First-principles data

DFT-r2SCAN run on tetragonal Zr4NS (I41md) finished: ΔE_hull = 91 meV per atom, cohesive energy of the solid = 6.31 eV per atom, D(EF) = 0.53 per eV per atom, bare linear specific-heat coefficient γb = 7.50 mJ/(mol K²), density ρ = 6.12 g/cm3
r2SCAN+rVV10 run on Ba2ZnP2 (Ibam) finished: vib. entropy (50 K) = 27.5 J/(mol K), vib. entropy (100 K) = 74.0 J/(mol K), vib. entropy (200 K) = 144.5 J/(mol K), vib. entropy (298 K) = 190.5 J/(mol K), vib. entropy (600 K) = 275.5 J/(mol K), vib. entropy (1000 K) = 338.5 J/(mol K)
PET-OMAD-S (machine-learned potential) run on triclinic Ta2AsP3 (P1) finished: mean linear thermal expansivity at 300 K = 5.885 ×10⁻⁶ K⁻¹, thermodynamic Grüneisen parameter γth at 300 K = 1.177, isobaric heat capacity at 300 K = 133.80 J/(mol K), entropy S at T = 298.15 K = 152.46 J/(mol K)
a learned potential, harmonic, at constant volume, on a structure that the potential relaxed and DFT didn't run on rhombohedral trifluorosulfonium tetrafluoroborate ((SF3)(BF4)) (R3) finished: constant-volume heat capacity CV at 298 K (MLIP, harmonic approximation) = 153.9 J/(mol K)
DFT-r2SCAN run on orthorhombic Ag2HfS3 (Cmce) finished: heat capacity Cv at 50 K = 58.8 J/(mol K), heat capacity Cv at 100 K = 96.6 J/(mol K), heat capacity Cv at 200 K = 130.2 J/(mol K), heat capacity Cv at 298 K = 139.8 J/(mol K), heat capacity Cv at 600 K = 147.0 J/(mol K), heat capacity Cv at 1000 K = 148.8 J/(mol K)
DFT-r2SCAN run on hexagonal Ti4GaPN2 (P-6m2) finished: ΔE_hull = 51 meV per atom, cohesive energy of the solid = 5.75 eV per atom, D(EF) = 0.32 per eV per atom, bare linear specific-heat coefficient γb = 6.00 mJ/(mol K²), density ρ = 5.30 g/cm3
DFT-r2SCAN run on orthorhombic LaAl (Pbcm) finished: ΔE_hull = 0.0 meV per atom, cohesive energy of the solid = 4.22 eV per atom, D(EF) = 0.30 per eV per atom, bare linear specific-heat coefficient γb = 1.44 mJ/(mol K²), density ρ = 5.16 g/cm3 [experiment: LaAl (Cmcm): Sommerfeld coefficient = 2 mJ/(mol K²) (from the low-temperature heat capacity, on a single crystal); LaAl (Cmcm): density = 5.145 g/cm³ (X-ray density)]
DFT-r2SCAN run on hexagonal Zr3Rh2PdAl3 (P-62m) finished: ΔE_hull = 0.0 meV per atom, cohesive energy of the solid = 5.65 eV per atom, D(EF) = 0.45 per eV per atom, bare linear specific-heat coefficient γb = 9.63 mJ/(mol K²), density ρ = 7.11 g/cm3